monoclinic Sn₂SeS₃ [No. 5] / HSE06 / calculated band-gap energy: 2.71 eV
Se2S [P21/c] / HSE06 / calculated band-gap energy: 2.63 eV
CaMg5P4 [P-3m1] / HSE06 / calculated band-gap energy: 1.95 eV
MoSe3 [Imma] / HSE06 / calculated band-gap energy: 0.00 eV
CO2 [P42/mnm] / TM / calculated band-gap energy: 6.60 eV
rhombohedral K₂AgIn₃F₁₂ [No. 166] / HSE06 / calculated band-gap energy: 4.41 eV
tetragonal CsSnIBr₂ [No. 123] / HSE06 / calculated band-gap energy: 0.47 eV; vs expt.: CsSnIBr2 (alloy, Pm-3m): band gap = 1.65 eV (optical absorption onset)
tetragonal ZrTiAs [No. 139], (100) surface plane, thickness t = 7.5 Å / HSE06 / calculated band-gap energy: 0.00 eV
monoclinic La₄SnAsTe₂ [No. 10] / HSE06 / calculated band-gap energy: 0.00 eV
AgHg2InSe4 [I-42m] / r²SCAN+rVV10 / calculated band-gap energy: 0.00 eV
Rb2Ti(IO3)6 [R-3] / DD-r²SCANH with spin-orbit coupling / calculated band-gap energy: 4.88 eV
beta-Ca₂(SO₄)₂·H₂O / HSE06 / calculated band-gap energy: 7.65 eV
monoclinic Na₄AlGaF₁₀ [No. 12], shear strain of +1.8% between the [100] and [010] directions / HSE06 / calculated band-gap energy: 8.16 eV
triclinic C₂₈H₁₈N₄O₂ [No. 2] / HSE06 / calculated band-gap energy: 1.97 eV
monoclinic Li₂Nb₄O₁₁ [No. 15] / HSE06 / calculated band-gap energy: 4.13 eV
monoclinic Mg₂PbZnTe₄ [No. 6] / HSE06 / calculated band-gap energy: 1.29 eV
SrGeF6 [Fm-3m], +2.4% biaxial strain in the (111) plane, other dimensions held / HSE06 / calculated band-gap energy: 8.44 eV
tetragonal Ga₂BiSb [No. 115] / HSE06 / calculated band-gap energy: 0.00 eV
orthorhombic Cd₅SSe₃Te [No. 44] / rVV10 / calculated band-gap energy: 0.21 eV
monoclinic Ba₂LaZrO₆ [No. 12], at p = 12 GPa / optB88-vdW / calculated band-gap energy: 0.00 eV
hexagonal FePdS₂ [No. 187], at p = 16 GPa / HSE06 / calculated band-gap energy: 0.00 eV
orthorhombic Ca₂PtAu [No. 38] / HSEsol+SOC / calculated band-gap energy: 0.00 eV
tetragonal CsCaAs [No. 129] / HSE06 / calculated band-gap energy: 2.29 eV
SnZn3Se3Te [R3m] / r2SCAN / calculated band-gap energy: 0.00 eV